Computed values

- rhombohedral GaF3: GW (G0W0@r2SCAN) calculated VBM–CBM gap 10.19 eV [observed: band gap 9.8 eV]
- TiVO3(01-12) surface [No. 148], terminated by O over O and TiV: r2SCAN+U local moment on the vanadium atoms nearest the surface 2.02 Bohr magnetons
- Ru5AuAl6 [No. 71]: r²SCAN unscreened intraband plasma energy 4.63 eV, lowest bare plasma energy over all polarisations 3.70 eV, energy of the lowest-lying plasmon 23.15 eV, percentage of solar radiation absorbed by an opaque slab 45 %, luminous transmittance T_lum for a 10 nm thin film 38 %, spectral extent of optical hyperbolicity 0.00 eV
- BaBi2Ta2O9 [I4/mmm], holes: HSE06 with spin–orbit coupling Seebeck coefficient at room temperature and a carrier concentration of 1e+18 cm⁻³ 630 μV/K, Seebeck coefficient at room temperature and a carrier concentration of 1e+19 cm⁻³ 433 μV/K, Seebeck coefficient at room temperature and a carrier concentration of 1e+20 cm⁻³ 245 μV/K, Seebeck coefficient at room temperature and a carrier concentration of 1e+21 cm⁻³ 95 μV/K
- Sc2ZnSi2 [P4/mbm]: r²SCAN unscreened intraband plasma energy 3.00 eV, lowest bare plasma energy over all polarisations 2.67 eV, energy of the lowest-lying plasmon 16.11 eV, percentage of solar radiation absorbed by an opaque slab 47 %, luminous transmittance T_lum for a 10 nm thin film 24 %, spectral extent of optical hyperbolicity 0.00 eV
- InAl3PSb3 [No. 160], -3% uniaxial strain along [11-20]: optPBE-vdW frequency of the lowest Γ-point optical mode (negative values denote imaginary frequencies) 37.75 cm⁻¹
- Cs3InO3 [No. 14], at 300 K: r2SCAN+rVV10 median mean free path of heat-carrying phonons 11 nm, median group velocity vg of the heat carriers 1.4 km/s, τ_median of heat-conducting phonons 7.8 ps
- CuBS2(103) grown on SrMg2Bi2(10-11): r2SCAN+rVV10 interfacial work of separation 0.98 J m⁻², shortest interatomic distance across the interface 2.49 Å, dipole potential step across the interface 0.78 eV
- MgSc2S4 [No. 62]: r²SCAN conduction-band density-of-states effective mass 1.6 m_0, 300 K effective density of conduction-band states NC 5e+19 per cm³, splitting between the lowest and second-lowest conduction bands 0.00 eV, hole eff. mass 0.60 m_0, hole DOS effective mass 0.65 m_0, NV (300 K) 1.3e+19 per cm³
- cubic CsSnCl3: HSE06 calculated direct band gap 1.43 eV [observed: optical gap 2.83 eV (at room temperature, by diffuse reflectance, on a powder)]
- Ba2Si5N8 [No. 31]: r²SCAN dimensionless Fröhlich coupling strength for electrons 2.78, electron polaron binding energy 197 meV, αh 3.71, hole polaron stabilization energy 264 meV, effective longitudinal optical phonon frequency 67 meV
- NiRuAs4 [No. 10]: HSE06 largest magnitude of the magnetisation integrated over one Ru-centred atomic sphere 0.41 Bohr magnetons
- ScPSe2S2(001) surface [No. 2], terminated by S over Se, from the bulk band edges: r2SCAN+rVV10 surface ionization potential 6.39 eV
- Ti3CuGa3(100) surface [No. 12], 9.8 Å film: PET-OMat-S (machine-learned potential) surface energy γ 1.87 J m⁻²
- CeHf3O8 [No. 2]: r²SCAN ion-clamped dielectric constant 5.10, ionic contribution to the dielectric constant 19.6, refraction index 2.26, refractive index anisotropy (Δn) 0.071, below-bandgap Fresnel reflectance 0.149, electronic polarisability 20.2 Å³ per formula unit
- LaBiAl2O6 [No. 123]: DD-RSH-CAM calculated smallest valence-to-conduction band gap at the same k-point 5.173 eV
- RaCaGdBiO6 [C2/c]: r²SCAN mean atoms-in-molecules (AIM) charge on Ra 1.60 e, mean atoms-in-molecules (AIM) charge on Ca 1.64 e, mean atoms-in-molecules (AIM) charge on Gd 2.13 e, mean atoms-in-molecules (AIM) charge on Bi 2.57 e, mean atoms-in-molecules (AIM) charge on O -1.32 e
- Ta5Fe [No. 123]: PET-OMat-S (machine-learned potential) frequency of the lowest Γ-point optical mode (negative values denote imaginary frequencies) 56.13 cm⁻¹
- Ti3GaO6 [No. 146]: PBEsol (remark: doubtful: two programs disagree under PBEsol) magnetic moment 0.25 μB per atom
- W4B3(010) surface [No. 7]: r²SCAN surface energy γ 3.39 J m⁻²
- ScRh2Ir [No. 65]: HSE06 calculated VBM–CBM gap 0.00 eV
- SrCu2Si2(100) surface [No. 139], 4.1 Å film: r2SCAN+D3(BJ)-ATM+SOC work function Φ 3.38 eV
- Ti3Cu4In [P4/mmm]: r²SCAN titanium 3d occupation number per atom 3.0, DOS-weighted average of E − EF over occupied Ti 3d states -1.67 eV, copper 3d occupation number per atom 9.7, DOS-weighted average of E − EF over occupied Cu 3d states -3.45 eV, indium 5s occupation number per atom 1.3, DOS-weighted average of E − EF over occupied In 5s states -6.69 eV
- SiSeS [No. 46]: HSE06 calculated direct band gap 3.37 eV, calculated band-gap energy (incl. SOC) 3.20 eV
- Cs2Zn3SiP4 [C222]: r²SCAN V/N 23.9 Å³/atom
- In7GeIrO8 [F-43m], (110) surface, ending in half a plane of In4O2 over O, from the bulk band edges: HSE06 surface ionization potential 5.07 eV
- LaTiS3 [No. 62]: r²SCAN Vzz at the La nucleus 2.73 ×10²¹ V/m², lanthanum electric field gradient (EFG) asymmetry parameter 0.99, magnitude of e²qQ/h at the La site 13.6 MHz, La NQR frequency ν_NQR (highest line) 2.61 MHz, Vzz at the Ti nucleus -4.83 ×10²¹ V/m², titanium electric field gradient (EFG) asymmetry parameter 0.27
- Ca5Si2As6 [No. 55]: r2SCAN with spin–orbit coupling SOC-induced valence-band spin splitting 0.00 meV, linear spin-splitting coefficient for holes 0.00 eV Å, conduction band spin-splitting energy 0.00 meV, conduction-band spin-splitting coefficient α 0.00 eV Å
- Cs2PuBr4F2 [No. 2]: r2SCAN+U energy above hull (E_hull) 55 meV atom⁻¹, theoretical density 4.73 g/cm^3
- TiCrC2 [P63/mmc]: r²SCAN minimum chromium–carbon bond distance d_min 2.05 Å, minimum titanium–carbon bond distance d_min 2.13 Å
- Rb4NaAgLi2Te4 [No. 121]: HSE06 calculated VBM–CBM gap 2.51 eV
- Tl2O2ClBr [No. 25], sheet, 2 layers: SevenNet-0+D3(BJ) (machine-learned potential) cleavage energy 0.23 J m⁻²